Compound	Space group	Case	observed	Functional	Result
LiFeSi₂O₆	P2₁/c, No. 14	-	Néel temperature 18.5 K (by muon-spin relaxation, on small single crystals)	r2SCAN+U	Néel point 20 K; molecular-field ordering temperature 27 K; Curie–Weiss temperature -25 K; magnon bandwidth 3.2 meV; maximum spin wave speed c_max 1.9 km/s; minimum magnon velocity v_min 0.58 km/s
I-42d CuInS2(110) on Pm-3m PbTiO3(110)	-	-	-	r2SCAN+rVV10 with HSE06 band edges	valence band discontinuity ΔEv (positive if higher in CuInS₂) 1.62 eV; conduction band discontinuity ΔEc (positive if higher in CuInS₂) 0.0988 eV
Hf₃Zr₃IrSb₂ (hafnium zirconium iridium antimonide)	P31m, No. 157	neutral vacancy on the hafnium sublattice (VHf), 27-atom simulation cell	-	HSEsol	mean density of states in a window of roughly ±0.4 eV centred on EF 0.558 states/eV per atom
YZrN2	R-3m	-	-	optB86b-vdW	E_form -2.01 eV atom⁻¹